Within DFT-r2SCAN, Ni12Al3As (P4/mmm) is found to have a magnetization M of 0.00 μ_B/atom. AuAsTeO6 (P-31c) was studied in r²SCAN+SOC (remark: The undoped crystal's own electrons and holes change the coefficient by 10 μV/K or more up to 10²¹ per cm³ at 300 K, up to 10²¹ at 600 K and up to 10²¹ at 900 K, and the second set's often at heavier doping and lower temperature too. Those values, of which some even have their sign reversed, hang on the overlap, and on giving electrons and holes the same relaxation time. r2SCAN can close a real gap), where its ratio of electrical conductivity to relaxation time at 300 K without doping equals 26 ×10¹⁸ per Ω m s, its ratio of electrical conductivity to relaxation time at 600 K without doping equals 31 ×10¹⁸ per Ω m s and its ratio of electrical conductivity to relaxation time at 900 K without doping equals 36 ×10¹⁸ per Ω m s. Zr3TeI7 (P3m1) was studied in DFT-HSE06, where its size of the largest magnetic moment inside any zirconium atomic sphere equals 0.60 Bohr magnetons. Ca2AlSbO6 (Fm-3m) was studied in MACE-MPA-0 (machine-learned potential), where its V/N equals 11.6 Å3/atom. La3Zn2Ge4 (C2/m) was studied in DFT-r2SCAN, where its elastic stiffness C11 equals 148 GPa, its elastic stiffness C12 equals 43.2 GPa, its elastic stiffness C13 equals 31.5 GPa, its elastic stiffness C22 equals 152 GPa, its elastic stiffness C23 equals 44.2 GPa and its elastic stiffness C33 equals 160 GPa. Fr3TeF8 (I-42m) was studied in DFT-r2SCAN, where its in-plane (ab) electron effective mass equals 9.4 m_0 and its me*[001] equals 17 m_0. BaBiO3 (Imma) was studied in DFT-r2SCAN, where its formation energy per atom equals -1.98 eV atom⁻¹. Within r²SCAN+U, Pu2Br3F2 (C2/m) is found to have a V/N of 26.4 Å3/atom. Within HSE06+SOC, electrons in BiScTe3 (R3m) is found to have a peak thermoelectric power factor per relaxation time at 300 K of 2.4 ×10¹⁰ W/(m K² s), a peak thermoelectric power factor per relaxation time at 600 K of 6.6 ×10¹⁰ W/(m K² s) and a peak thermoelectric power factor per relaxation time at 900 K of 10 ×10¹⁰ W/(m K² s). HfNiP2 (P4/nmm) was studied in DFT-r2SCAN, where its bulk modulus K equals 169 GPa. Y3PtN (Cmcm) was studied in DFT-r2SCAN (remark: metallic, and in good metals electrons carry most of the heat), where its ratio of bulk to shear moduli (K/G) equals 3.19, its longitudinal wave velocity equals 4.40 km s⁻¹, its transverse acoustic velocity equals 2.07 km s⁻¹, its vm equals 2.33 km s⁻¹, its ΘD equals 252 K and its κ_min equals 0.63 W/m-K. Ba7CuAl17Se32 (P1) was studied in DFT-r2SCAN, where its shear modulus G equals 18 GPa and its Young modulus equals 45 GPa. A (10-10)-oriented surface of ordered HfAs0.5P0.5 (R-3m) (6.4 Å film) was studied in DFT-r2SCAN, where its work function equals 4.30 eV. Within r²SCANh, rhodium triantimonide (Im-3) is found to have a formation energy per atom of -0.52 eV atom⁻¹. Measurements on RhSb3 (Im-3) find a formation enthalpy of -140 kJ/mol, or -0.35 eV per atom (by direct synthesis calorimetry). Within DFT-r2SCAN, Sc3InCN (P-3m1) is found to have a plasma frequency ωp of 3.39 eV, a root-mean-square Fermi velocity of 3.92 ×10⁵ m/s, a figure of merit ρ0λ of 20.5 ×10⁻¹⁶ Ω m², a ħω_p,min of 0.49 eV, a maximum Drude plasma frequency of 4.13 eV and a resistivity scaling figure of merit ρλ for the best axis of 13.9 ×10⁻¹⁶ Ω m². Within DFT-r2SCAN, Sr3Si4 (Immm) is found to have a R at λ = 450 nm of 38 %, a R at λ = 550 nm of 26 %, a R at λ = 633 nm of 26 % and a R at λ = 650 nm of 25 %. Within r²SCAN+D3(BJ), carbon diselenide (P42/mnm) (at 1.5 GPa) (remark: doubtful) is found to have a calculated energy band gap of 1.91 eV. Within r²SCAN+rVV10, AgIn2Po3At (Cm) is found to have a formation energy per atom of -0.22 eV atom⁻¹. Within r²SCAN with HSE06 band edges, a Cl-on-O substitution in zinc tungstate (P2/c) (site 4g at 0.24 0.12 0.6, in the growth that favours it most) is found to have a defect formation energy of the 0 charge state for EF at the valence band edge of 2.37 eV and a defect formation energy of the -1 charge state for EF at the valence band edge of 5.95 eV. CaHoCuSe3 (Cmcm) was studied in DFT-r2SCAN, where its Vzz(Ca) equals -1.42 ×10²¹ V/m², its asymmetry parameter of the electric field gradient at Ca equals 0.63, its magnitude of CQ(Ca) equals 1.40 MHz, its max. NQR freq. (Ca) equals 0.288 MHz, its Vzz(Cu) equals 1.17 ×10²¹ V/m² and its asymmetry parameter of the electric field gradient at Cu equals 0.33. Within revTPSS, SrCaPt3Zn (R3m) (at 20 GPa) is found to have a V/N of 16.6 Å3/atom. CaIrGaSn (Amm2) was studied in DFT-r2SCAN, where its V/N equals 20.8 Å3/atom. Hf4VFe5 (P4/mmm) was studied in DFT-r2SCAN, where its average interband ε₂ between 800 and 2500 nm equals 34. The (001) surface of Mo2Os2Ir5Pt (C2/m) was studied in RPBE, where its nitrogen adsorption energy calculated with the RPBE functional equals -0.43 eV, its oxygen adsorption energy calculated with the RPBE functional equals 0.24 eV and its RPBE adsorption energy difference E_ads(N) − E_ads(O) equals -0.67 eV.